DFT results

1. C10F8 (P21/c): r2SCAN+D3(BJ) ΔH_f -0.85 eV/atom
2. Zr3O (R-3c): DFT-r2SCAN calculated bandgap energy 0.00 eV
3. MgHg2CdS4 (I-42m), at 300 K: r2SCAN+rVV10 lattice contribution to the thermal conductivity parallel to a 1.1 W/mK, phonon thermal conductivity along b 1.1 W/mK, lattice thermal conductivity along the c axis 0.57 W/mK
4. Co2Ni2Cu (P-3m1): PBEsol+SOC electronic density of states near the Fermi level (within about 0.2 eV) 0.894 states/eV per atom, largest atomic spin magnetic moment 1.602 Bohr magnetons, maximum magnitude of the site-projected orbital moment 0.062 Bohr magnetons
5. Ca2RuOsO6 (P21/m): DFT-r2SCAN ρλ product along the least favorable axis 263 ×10⁻¹⁶ Ω m², transport spin polarisation -100 %
6. lacunar spinel GaV4Se8 (F-43m): AM05 magnetic moment 0.07 μB per atom [experimental value: GaV4Se8 (rhombohedral lacunar spinel, R3m): saturation moment per atom 0.06462 μB (single crystal, in a saturating field, SQUID magnetometry)]
7. Ni3FeSe4 (P-43m): r2SCAN+U and HSE06 (remark: signs depend on the cell's orientation) e11 component of the piezoelectric stress tensor 0.04 C m⁻², e12 component of the piezoelectric stress tensor -0.11 C m⁻², e13 component of the piezoelectric stress tensor -0.01 C m⁻², e14 component of the piezoelectric stress tensor 0.14 C m⁻², e15 component of the piezoelectric stress tensor -0.03 C m⁻², e16 component of the piezoelectric stress tensor 0.10 C m⁻²
8. Bi14CrO24 (P1): DFT-r2SCAN average electron effective mass 41.00 m₀
9. P2S7 (P21/c): r2SCAN+rVV10 effective hole mass parallel to a 0.84 m₀, effective mass of holes along c* 3.8 m₀, hole effective mass along [010] 4.2 m₀
10. BaCu2SiSe4 (I222), under uniaxial strain of +0.8% in the [100] direction: r2SCAN-L calculated minimum direct band gap 0.957 eV [experimental value: unstrained BaCu2SiSe4 (P3221): band gap 2.62 eV (powder)]
11. CaNiSi2 (R-3m): DFT (LDA) ab-plane ρ × λ 13.80 10⁻¹⁶ Ω m², ρ_0λ along c 21.32 10⁻¹⁶ Ω m²
12. Rb3Ni2PaO6 (C2/m): r2SCAN+U N_V (300 K) 1.4e+20 per cm³, energy separation to the next valence band of the same spin 0.02 eV, E_VBM − E_VBM(opposite spin) 0.27 eV